HSE06 + SOC run on C4H12CaO10 [P-1, triclinic], holes in the valence band (remark: The holes are so heavy that they may hop rather than move in bands, which the calculation assumes) finished: S (600 K, doping 1e+18 cm⁻³) = 738 uV/K, S (600 K, doping 1e+19 cm⁻³) = 539 uV/K, S (600 K, doping 1e+20 cm⁻³) = 340 uV/K, S (600 K, doping 1e+21 cm⁻³) = 137 uV/K
r2SCAN run on MnFeRu2Ga2 [P-3m1, trigonal] (remark: the magnetic order is undecided) finished: maximum local magnetic moment = 3.52 Bohr magnetons, magnetization = 0.00 T, absolute spin polarisation at the Fermi level = 0.00 %, energy advantage of parallel spin alignment over the best alternative arrangement = -79 meV per magnetic atom
r2SCAN+rVV10 run on ordered GeS0.5Se0.5 [P3m1, trigonal], Bi_Se, site fraction 1/9 (remark: doubtful: it includes the strain energy of another functional's geometry) finished: substitution energy E_sub = 1.31 eV
PBEsol+U run on Ba3Fe2PtO9 [P6_3mc, hexagonal] (remark: without LO-TO splitting) finished: ω_max(Γ) = 694 cm^-1
r2SCAN+rVV10 run on Rb2IBr8 [P-1, triclinic] finished: mh* at 10° from [101] = 3.8 m_e, mh* (14° from b) = 14 m_e, mh* at 25° from [10−1] = 20 m_e
r2SCAN run on PbCd(BO3)2 [R-3, rhombohedral] finished: ab-plane hole mass = 1.4 m_e, hole effective mass along the c axis = 2.8 m_e
MACE-MPA-0 (machine-learned potential) run on Al4GaP3Se3 [Pmm2] finished: atomic volume = 22.9 Å³/atom
r2SCAN run on L12 ScAl3 finished: calculated VBM–CBM gap = 0.00 eV
r2SCAN run on Ca2Cu4GaGe3 [P-4m2, tetragonal] finished: PDOS(EF) of calcium 3d orbitals per eV per atom of Ca = 0.32, PDOS(EF) of copper 3d orbitals per eV per atom of Cu = 0.14, PDOS(EF) of gallium 4s orbitals per eV per atom of Ga = 0.084, PDOS(EF) of gallium 4p orbitals per eV per atom of Ga = 0.38, PDOS(EF) of germanium 4s orbitals per eV per atom of Ge = 0.041, PDOS(EF) of germanium 4p orbitals per eV per atom of Ge = 0.52
r2SCAN+SOC run on GdSH [P4/nmm, tetragonal], pressure: 4 GPa finished: magnetic moment = 2.33 μB per atom
HSE06+D3(BJ) run on ordered In0.25Al0.5Ga0.25Te0.25Se0.75 [Cm, monoclinic] finished: calculated VBM–CBM gap = 1.49 eV
r2SCAN+rVV10 run on CaAuBi [F-43m], dilute Mn solute (remark: it replaces Ca) finished: solute-induced volume change = -10.4 Å³ per solute atom, magnetic moment of the solute atom = 4.4 Bohr magnetons
PBEsol + SOC run on TiTa3C4 [Pm-3m, cubic] finished: electron–phonon coupling constant λ = 0.62, partial λ of the lowest three phonon branches relative to λ_tot = 22 %, Tc = 5.1 K, anisotropic Tc = 5.3 K, McMillan Tc = 6.1 K, Allen-Dynes superconducting critical temperature = 6.2 K
MACE-MPA-0 (machine-learned potential) run on ordered Sn0.375Ge0.375Si0.25 [P3m1, trigonal] finished: softest optical mode frequency at q = 0 (negative if unstable) = 38.68 cm^-1
r2SCAN+rVV10 run on ordered W0.75Mo0.25S2 [Imm2, orthorhombic], pressure: 2 GPa finished: calculated VBM–CBM gap = 0.94 eV [experiment: W0.75Mo0.25S2 (alloy, P63/mmc): optical gap 1.9 eV (1 layer, reflectance contrast at room temperature)]
r2SCAN+rVV10 run on Na3ThBr7 [Cm] finished: mh* at 25° from [101] = 1.0 m_e, mh* at 2° from [10−1] = 5.5 m_e, mh* (∥ b) = 5.8 m_e